DFT results

formula  space group  system  measured  functional  calculated minimum direct energy gap [eV]
2H-SiC  -  -0.75% uniaxial strain parallel to [11-20]  unstrained SiC (cubic, F-43m): smallest direct gap = 6.0 eV (300 K)  GFN1-xTB (tight binding)  4.176
wurtzite ZnO  -  -  band gap = 3.4 eV  B3LYP  2.894
LiBSiO4  I-4, no. 82  under 5 GPa  -  HSEsol  9.285
NbS2Cl2  C2/m, no. 12  2D sheet, 2 ML  -  PBE0@PBE  3.127
Sr2HfZrO6  P4/mmm  at 2 GPa  -  PBE0@PBE  6.403
SnSiC2  P3m1, no. 156  -1% uniaxial strain parallel to [0001]  -  HSE06@PBE  2.775
c-BN  -  +0.5% biaxial strain parallel to (001)  BN (hexagonal (h-BN), P63/mmc): smallest direct gap = 6.4 eV (film, 300 K, photocurrent spectroscopy)  GW (G0W0 from PBE)  10.93
tetragonal PbTiO3  P4mm, no. 99  -  -  GGA-PBEsol  2.362
MgBe2N2  P-3m1, no. 164  +1% uniaxial strain parallel to [0001]  -  TPSS  4.767
Ga2AlP3  P3m1, no. 156  at the lattice parameters of Ga2AlAs3  -  rSCAN  1.576
GeS2  I-42d, no. 122  at the lattice parameters of GeSe2  -  GGA-PBEsol  2.478
MgZn2Te3  I-4m2, no. 119  -  -  GGA-PBEsol  1.449
CdCl2-type CdBr2  R-3m, no. 166  under 2 GPa  CdBr2 (R-3m) at ambient pressure: optical gap = 4.96 eV (lowest exciton absorption band)  HSE06@PBE  3.978
hexagonal CdH2O2  -  -  -  GW (G0W0 from PBE)  3.990
B2NP  P-4m2, no. 115  uniaxial [001] strain of +4.5%, laterally clamped  -  optB88-vdW  0.867
Pb2MgMoO6  Fm-3m, no. 225  -  -  HSE06@PBE  3.611
NaZnAs  P4/nmm, no. 129  -  -  HSE  1.250
MgCdZn2S4  Cm, no. 8  -  -  HSE06@PBE  3.095
GaAl2P2Sb  I-4m2, no. 119  at the lattice parameters of GaAl2P2As  -  HSE06@PBE  1.627
Mg2FeH6  Fm-3m, no. 225  -  -  HSE  4.244
defect chalcopyrite HgGa2S4  -  -  smallest direct gap = 2.85 eV (single crystal, 300 K, approximate, onset of direct transitions, Schottky barrier photosensitivity spectrum)  GGA-PBEsol  1.621
Sb2Se3  -  2D sheet, 2L, θ = 180°, Se atop Se  -  PBE+D3(BJ)  0.542
Cd2SSe  P-4m2, no. 115  +2% uniaxial strain parallel to [001]  -  WC  0.611
cubic Cs2AgInCl6  -  -  -  PBE0@PBE  3.184
BeHgS2  P-4m2, no. 115  -  -  revPBE+D3(BJ)  1.273
TiOS  P2_13, no. 198  -  -  GGA-PBEsol  1.637
cubic GaP  -  -2.4% biaxial strain parallel to (001)  unstrained GaP (F-43m): smallest direct gap = 2.76 eV (300 K)  GGA-PBEsol  1.919
3C-AlN  -  -  AlN (F-43m): smallest direct gap = 5.93 eV (film, spectroscopic ellipsometry)  HSE03  5.076
zinc-blende GaAs  -  -  band gap = 1.43 eV (zincblende)  PBE0@PBE  1.514
BeZnS2  P3m1, no. 156  +1% uniaxial strain parallel to [0001]  -  PBE0@PBE  5.121
α-quartz SiO2  P3121  +2.4% biaxial strain in the (0001) plane  unstrained SiO2 (P42/mnm): optical gap = 8.75 eV (single crystal, 290 K, optical absorption threshold)  HSE06@PBE  7.855
AgAlS2  P3m1, no. 156  uniaxial [0001] strain of +1.5%, laterally clamped  unstrained AgAlS2 (I-42d): band gap = 3.13 eV (single crystal, room-temperature gap)  GGA-PBEsol  1.702